r2SCAN+U predicts that BiCr2WO8 (space group Cmmm) has a B0 of 201 GPa. r²SCAN gives orthorhombic YAgSe2 (space group P212121, No. 19) a B0 of 57 GPa. r²SCAN gives orthorhombic FeAsP (space group Pmn21, No. 31) a B0 of 167 GPa. r²SCAN predicts that tetragonal YRu2Si2 (space group I4/mmm, No. 139) has a B0 of 160 GPa. r²SCAN predicts that hexagonal TiRhPt (space group P63/mmc, No. 194) has a B0 of 235 GPa. r²SCAN predicts that trigonal Lu2C (space group P-3m1, No. 164) has a B0 of 75 GPa. r2SCAN+rVV10 gives rhombohedral La8Si3Te4S (space group R-3m, No. 166) a B0 of 61 GPa. r²SCAN gives Y3Au4In2 (space group Amm2) a B0 of 95 GPa. PBEsol gives In2Ga3P4Sb (space group R3m) a B0 of 67 GPa. r²SCAN gives orthorhombic YSc3Al4 (space group Pmma, No. 51) a B0 of 76 GPa. HSE06 gives delta′-LiAl3 a B0 of 68 GPa. r²SCAN predicts that orthorhombic Cs2NiO3 (space group Cmcm, No. 63) has a B0 of 48 GPa. vdW-DF-cx gives rock-salt CsH (space group Fm-3m) a B0 of 10 GPa. As measured, it has a bulk modulus of 7.6 GPa (X-ray diffraction). r²SCAN gives B2 DyMg a B0 of 42 GPa. r²SCAN gives hexagonal GdV6Sn6 (space group P6/mmm, No. 191) a B0 of 89 GPa. r²SCAN gives monoclinic AgCu4(AsO4)3 (space group C2/c, No. 15) a B0 of 90 GPa. PBEsol predicts that trigonal Al2BPAs2 (space group P3m1, No. 156) has a B0 of 85 GPa. r²SCAN gives monoclinic LiSr2ReN4 (space group P21/m, No. 11) a B0 of 83 GPa. r2SCAN+U gives CrSnO4 (space group P21/c) a B0 of 222 GPa. r²SCAN gives tetragonal Ti3Au2Ga (space group P4/mmm, No. 123) a B0 of 140 GPa. r2SCAN+rVV10 gives trigonal TiMoTe3F (space group P3m1, No. 156) a B0 of 42 GPa. r²SCAN gives tetragonal Fe8Zn (space group I4/mmm, No. 139) a B0 of 163 GPa. r²SCAN gives rhombohedral Ba3Y4O9 (space group R32, No. 155) a B0 of 109 GPa. r2SCAN+rVV10 gives monoclinic Y5Se2S5 (space group C2/m, No. 12) a B0 of 79 GPa.